DFT results

Pd2Be (space group I4/mmm, #139) / DFT-PBEsol / shear modulus: 77 GPa / Young's modulus: 204 GPa
CdGeAsP (space group I2_12_12_1, #24) / DFT-r2SCAN / shear modulus: 34.7 GPa / Young's modulus: 88.8 GPa / Poisson ratio: 0.28 / density: 5.07 g/cm³ / hydrostatic bulk modulus: 67.2 GPa / universal anisotropy index: 0.67
Zn2GaCr3Te8 (space group R-3m, #166) / r2SCAN+rVV10 / shear modulus: 28.0 GPa / Young's modulus: 72.6 GPa / Poisson ratio: 0.29 / density: 6.18 g/cm³ / hydrostatic bulk modulus: 58.8 GPa / universal anisotropy index: 0.29
C14H9BrOS (space group P2_1, #4) / r2SCAN+rVV10 / shear modulus: 6.6 GPa / Young's modulus: 16.9 GPa / Poisson ratio: 0.28 / density: 1.87 g/cm³ / hydrostatic bulk modulus: 12.9 GPa / universal anisotropy index: 1.7
Y2NbIr4Si3 (space group P-4m2, #115) / DFT-r2SCAN / shear modulus: 64.3 GPa / Young's modulus: 174 GPa / Poisson ratio: 0.35 / density: 10.8 g/cm³ / hydrostatic bulk modulus: 191 GPa / universal anisotropy index: 0.35
YAsP4 (space group P21/m) / DFT-r2SCAN / shear modulus: 44 GPa / Young's modulus: 110 GPa
Sc3PdH4 (space group P4/mmm, #123) / DFT-r2SCAN / shear modulus: 54 GPa / Young's modulus: 138 GPa
ordered Hf0.5Zr1.5C (space group P-3m1, #164) / DFT-r2SCAN / shear modulus: 54.3 GPa / Young's modulus: 142 GPa / Poisson ratio: 0.31 / density: 7.69 g/cm³ / hydrostatic bulk modulus: 123 GPa / universal anisotropy index: 6.1
In3GaSeS3 (space group Pm, #6) / r2SCAN+rVV10 / shear modulus: 23 GPa / Young's modulus: 55 GPa
ZrSnS (space group P4/nmm, #129) / r2SCAN+rVV10 / shear modulus: 54 GPa / Young's modulus: 140 GPa
C26H22Ag2F14O4S2 (space group P-1, #2) / r2SCAN+rVV10 / shear modulus: 5.4 GPa / Young's modulus: 14.3 GPa / Poisson ratio: 0.32 / density: 2.12 g/cm³ / hydrostatic bulk modulus: 12.7 GPa / universal anisotropy index: 3.2
Sc2SiAs (space group Cmcm, #63) / DFT-r2SCAN / shear modulus: 62.0 GPa / Young's modulus: 153 GPa / Poisson ratio: 0.23 / density: 4.12 g/cm³ / hydrostatic bulk modulus: 94.4 GPa / universal anisotropy index: 0.60
Y3GeN2 (space group P6_3/mmc, #194) / DFT-r2SCAN / shear modulus: 82 GPa / Young's modulus: 202 GPa
La6PtP2S3 (space group C2/m) / r2SCAN+rVV10 / shear modulus: 37.6 GPa / Young's modulus: 97.5 GPa / Poisson ratio: 0.30 / density: 6.20 g/cm³ / hydrostatic bulk modulus: 79.2 GPa / universal anisotropy index: 0.59
ErPtGe (space group Pnma) / DFT-r2SCAN / shear modulus: 60.6 GPa / Young's modulus: 159 GPa / Poisson ratio: 0.31 / density: 12.8 g/cm³ / hydrostatic bulk modulus: 136 GPa / universal anisotropy index: 0.34
cubic titanium disulfide (space group Fd-3m, #227) / DFT-r2SCAN / shear modulus: 34.3 GPa / Young's modulus: 84.8 GPa / Poisson ratio: 0.24 / density: 3.15 g/cm³ / hydrostatic bulk modulus: 53.9 GPa / universal anisotropy index: 0.38; vs experimental value: TiS2 (C6, P-3m1): density 3.27 g/cm³; TiS2 (P-3m1): bulk modulus 45.9 GPa (by x-ray diffraction under pressure)
TaGeSi (space group P4/nmm, #129) / DFT-r2SCAN / shear modulus: 121 GPa / Young's modulus: 294 GPa / Poisson ratio: 0.21 / density: 9.71 g/cm³ / hydrostatic bulk modulus: 169 GPa / universal anisotropy index: 0.50
C18H20Cl6N2Si2 (space group P-1) / r2SCAN+rVV10 / shear modulus: 6.1 GPa / Young's modulus: 15.3 GPa / Poisson ratio: 0.25 / density: 1.54 g/cm³ / hydrostatic bulk modulus: 9.4 GPa / universal anisotropy index: 1.9
Ni2OsTe6 (space group P-31m) / DFT (LDA) / shear modulus: 24 GPa / Young's modulus: 65 GPa
YMg2Pt (space group Cmcm) / DFT-r2SCAN / shear modulus: 32.2 GPa / Young's modulus: 84.1 GPa / Poisson ratio: 0.31 / density: 6.34 g/cm³ / hydrostatic bulk modulus: 72.3 GPa / universal anisotropy index: 0.63
hexagonal europium(III) oxide / DFT-r2SCAN / shear modulus: 54.5 GPa / Young's modulus: 144 GPa / Poisson ratio: 0.32 / density: 8.15 g/cm³ / hydrostatic bulk modulus: 125 GPa / universal anisotropy index: 2.1; vs experimental value: Eu2O3 (C2/m): shear modulus 58.4 GPa (polycrystal, sonic resonance), Young's modulus 147.7 GPa (polycrystal, sonic resonance), Poisson's ratio 0.26 (polycrystal, 94% dense, sonic resonance); Eu2O3 (Ia-3): density 7.42 g/cm³ (approximate), bulk modulus 140 GPa (powder, equation of state)
Y2CoNiGe4 (space group Amm2) / DFT-r2SCAN / shear modulus: 45.2 GPa / Young's modulus: 120 GPa / Poisson ratio: 0.32 / density: 6.93 g/cm³ / hydrostatic bulk modulus: 112 GPa / universal anisotropy index: 0.22
Mg4PtGa3 (space group Pmm2) / DFT-r2SCAN / shear modulus: 29.8 GPa / Young's modulus: 76.9 GPa / Poisson ratio: 0.29 / density: 5.66 g/cm³ / hydrostatic bulk modulus: 54.3 GPa / universal anisotropy index: 2.0
LaScZn2Ga2 (space group P-3m1, #164) / DFT-r2SCAN / shear modulus: 59.0 GPa / Young's modulus: 142 GPa / Poisson ratio: 0.20 / density: 6.23 g/cm³ / hydrostatic bulk modulus: 77.9 GPa / universal anisotropy index: 0.20